## magnesium hafnium oxide Mg6HfO8 (Fm-3m, cubic)
MACE-MPA-0 (machine-learned potential) results
mean atomic volume: 10.8 Å^3/atom

## molybdenum silicide Mo3Si2 (P4/mbm, tetragonal)
DFT (r2SCAN) results
mean atomic volume: 14.2 Å^3/atom

## MoW2RuCN (Imm2, orthorhombic)
DFT (r2SCAN) results
mean atomic volume: 12.0 Å^3/atom

## MgAu4Zn2Ga (R-3m)
DFT (r2SCAN) results
mean atomic volume: 16.3 Å^3/atom

## zirconium arsenide Zr2As (P4/nmm, tetragonal)
optB86b-vdW results
mean atomic volume: 19.7 Å^3/atom

## Al2Ga2PAs3 (Pmm2, orthorhombic)
DFT (r2SCAN) results
mean atomic volume: 22.2 Å^3/atom

## double perovskite Sr2MnTeO6 (P2_1/c, monoclinic)
DFT (r2SCAN) results
mean atomic volume: 12.9 Å^3/atom

## Pb3S2Te (P-3m1, trigonal), P-3m1 site ordering, fraction of unlike pairs = 17%
DFT (r2SCAN) results
mean atomic volume: 29.2 Å^3/atom

## Li2BeGeS4 (Pna2_1, orthorhombic)
DFT (r2SCAN) results
mean atomic volume: 18.4 Å^3/atom

## α-Mg2C3, biaxially strained by -1% in the (001) plane
rSCAN results
mean atomic volume: 12.3 Å^3/atom

## ZnFeP2O7 (P2_1/c, monoclinic)
r2SCAN+U results
mean atomic volume: 11.2 Å^3/atom

## L10 CoPt (P4/mmm), -0.5% uniaxial strain along [001]
PET-OMat-S (machine-learned potential) results
mean atomic volume: 13.4 Å^3/atom
measured: unstrained CoPt (P4/mmm): volume 13.34 Å³/atom (diffraction)